First-principles data

formula  space group  case  theory  remark  result  experiment
LaAu2GaAl  #119  -  r²SCAN  -  C11 154 GPa; C12 61.4 GPa; C13 89.7 GPa; C33 122 GPa; C44 46.0 GPa; C66 21.7 GPa  -
Rb2W(O2)4  R-3c  -  r²SCANh  -  computed VBM–CBM gap 3.90 eV  -
ZrPd8Ga2  #12  -  r²SCAN  -  Zr 4d orbital occupancy per atom 2.7; centre of gravity of the occupied Zr 4d states with respect to the Fermi energy -3.06 eV; Pd 4d orbital occupancy per atom 9.3; centre of gravity of the occupied Pd 4d states with respect to the Fermi energy -2.98 eV; Ga 4s orbital occupancy per atom 1.1; centre of gravity of the occupied Ga 4s states with respect to the Fermi energy -7.07 eV  -
BaAl2Sn2  #129  -  r²SCAN  -  electronic density of states at the Fermi level N(E_F) 0.34 per eV per atom  -
Cs3Au2I  Immm  -  GGA-PBEsol  -  low-frequency dielectric constant 6.7  -
YFeB  P4/nmm  -  r²SCAN  the magnetic order is undecided  maximum local magnetic moment 1.77 μB; magnetic polarization J 0.40 T; magnitude of the spin polarisation P at the Fermi energy 34 %; energy of the lowest non-ferromagnetic order relative to the ferromagnetic state 0.0 meV per magnetic atom  -
Zn2VO(PO4)2  #108  -  HSE  -  highest V on-site moment magnitude within atom-centered spheres 0.71 μB; highest O on-site moment magnitude within atom-centered spheres 0.12 μB  ordered moment 0.66 μB (for V, 1.5 K, neutron powder diffraction)
wolframite-type MgWO4  -  (010) slab, outermost layer 2 O, subsurface Mg  r²SCAN  -  shift of the outer O atoms toward the vacuum, relative to the slab midplane 0.03 Å  -
3C-SiC  F-43m  -  GGA-PBEsol  -  lattice thermal conductivity (κ_xx + κ_yy + κ_zz)/3 at 300 K 472.5 W/(m K); directionally averaged lattice thermal conductivity at 300 K without isotope scattering 552.9 W/(m K)  thermal conductivity 4.9 W/(cm K) (β)
Mg2Hf4CN  #164  -  r²SCAN  -  electron-phonon resistivity at 300 K 23.1 micro-ohm cm  -
Ni2V4O9  #9  (10-1) slab  r²SCAN  -  surface energy per unit area 1.24 J/m²  -
La2MoO6  #15  -  r²SCAN  -  B/G ratio 2.05; longitudinal acoustic velocity 5.22 km/s; transverse speed of sound 2.84 km/s; average speed of sound 3.16 km/s; Debye temperature T_D 384 K; glass limit of κ_lat 1.0 W/(m K)  -
2H-WTe2  -  Te-on-W antisite defect  r²SCAN+rVV10 with HSE06 band edges  -  transition level ε(-2/-1) measured from the VBM 0.87 eV; transition level ε(-2/-1) measured down from the CBM 0.37 eV  -
BaBi2Se4  #63  conduction-band electrons  r²SCAN+SOC  The undoped crystal's own electrons and holes change the coefficient by 10 μV/K or more up to 10¹⁸ per cm³ at 600 K and up to 10¹⁹ at 900 K, and the second set's often at heavier doping and lower temperature too. Those values hang on the gap, and on giving electrons and holes the same relaxation time. r2SCAN usually makes a gap too narrow. HSE06 gives these bands a gap of 0.38 eV  peak τ-scaled power factor σS²/τ at 300 K under the constraint abs(S) ≥ 100 μV K⁻¹ 1.5 ×10¹⁰ W/(m K² s); peak τ-scaled power factor σS²/τ at 600 K under the constraint abs(S) ≥ 100 μV K⁻¹ 4.9 ×10¹⁰ W/(m K² s); peak τ-scaled power factor σS²/τ at 900 K under the constraint abs(S) ≥ 100 μV K⁻¹ 12 ×10¹⁰ W/(m K² s)  -
NiSi(011) on top of NiSi2(111)  -  -  r²SCAN+rVV10  -  work of separation 2.47 J/m²; shortest film–substrate distance 2.30 Å; Φ(film) − Φ(substrate) 0.10 eV  -
tetragonal Mo5Si3  -  (310) slab  r²SCAN  -  surface energy per unit area 2.68 J/m²  -
Hf2S3Te  #6  two-dimensional crystal, 2-layer  r²SCAN+D3(BJ)  doubtful  surface electron affinity 4.96 eV  -
CaCr2S4  #10  ↑↑↓  SOGGA11-X  -  highest spin moment of any atom 3.083 μB; total energy with respect to the solution started from parallel spins -0.483 meV per Cr atom  -
(C6H8N4)I2  #12  -  r²SCAN+rVV10 shifted to the HSE06 gap  -  photon energy hν at the 1 per micron onset of direct absorption 3.83 eV; computed offset of the absorption onset above the band gap 0.01 eV; photon energy hν at the 10 per micron onset of direct absorption 4.15 eV; direct absorption coefficient at 589 nm 0.00 per μm; theoretical maximum power conversion efficiency of a 0.5 μm thick solar cell from direct absorption 0.2 %  -
Be2Cd2S3Te  R3m  -  vdW-DF3-opt2  -  electron effective mass m* 0.19 mₑ  -
LuPtGe3  #107  in the LaPtGe3 lattice  r²SCAN  -  mean nearest-neighbor separation 2.607 Å; mean distance d_avg of the 17 nearest atoms from the Lu site 3.398 Å  -
junction between CdSe1−xTex (x = 0.25) and CdS0.25Se0.625Te0.125 grown on GaSb(110)  -  -  HSE06+SOC  -  conduction band discontinuity ΔE_c (positive if higher in the second layer) -0.098 eV; valence band discontinuity ΔE_v (positive if higher in the first layer) 0.266 eV; computed E_g(first layer) 1.158 eV; computed E_g(second layer) 1.326 eV  -
NiSi3P4  I-42m  -  r²SCAN  -  DOS effective mass m_d* of the conduction band 1.3 mₑ; N_c at 300 K 3.6e+19 cm⁻³; energy difference between the first and second conduction bands 0.06 eV; m_h* 0.36 mₑ; m_h* (DOS) 0.99 mₑ; VB effective density of states at 300 K 2.5e+19 cm⁻³  -
a-Hf0.76La0.19Si0.05Ox  -  -  r²SCAN+rVV10  a learned potential made the glass  mass density (ρ) 8.63 g/cm^3  -
C14H12Fe2N2O6  #14  -  r²SCAN+rVV10  -  principal EFG component V_zz at the N site 6.53 ×10²¹ V/m²; EFG asymmetry (N) 0.59; magnitude of the N quadrupole coupling constant 3.23 MHz; highest-frequency N NQR line 2.90 MHz; principal EFG component V_zz at the Fe site 11.2 ×10²¹ V/m²; EFG asymmetry (Fe) 0.38  -
CaAg6Ge2  P4/mmm  -2% biaxial strain in the (001) plane  r²SCAN  -  lattice constant a 4.265 Å; lattice constant c 9.334 Å; calculated density 8.143 g/cm^3; mean nearest-neighbor separation 2.700 Å; longest Ag–neighbour distance in the first coordination sphere 3.465 Å; out-of-plane strain ε_⊥ for the (001) orientation 2.914 %  -
AgAuF3  #59  -  r²SCAN  -  magnitude of the spin contribution to the gold magnetic moment in the presence of SOC 0.21 μB  -
RbNbS3  #36  -  r²SCAN+rVV10  -  energy above the convex hull 15 meV/atom; cohesive energy 4.65 eV atom⁻¹; calculated density 3.42 g/cm^3  -
YMgInGa  #47  -  r²SCAN  -  reflectivity (450 nm) 66 %; reflectivity (550 nm) 68 %; reflectivity (633 nm) 67 %; reflectivity (650 nm) 67 %  -
delafossite KErSe2  -  -  r²SCAN+rVV10  -  DOS effective mass m_d* of the conduction band 1.3 mₑ; N_c at 300 K 3.9e+19 cm⁻³; energy difference between the first and second conduction bands 2.39 eV; m_h* 0.68 mₑ; m_h* (DOS) 1.3 mₑ; VB effective density of states at 300 K 3.9e+19 cm⁻³  -
MgPd4Cu3  P4/mmm  -  r²SCAN  metallic, and in good metals electrons carry most of the heat  B/G ratio 2.83; longitudinal acoustic velocity 4.82 km/s; transverse speed of sound 2.36 km/s; average speed of sound 2.65 km/s; Debye temperature T_D 330 K; glass limit of κ_lat 0.93 W/(m K)  -
La2InN  #63  -  HSE  -  net spin moment 0.00 μB/atom  -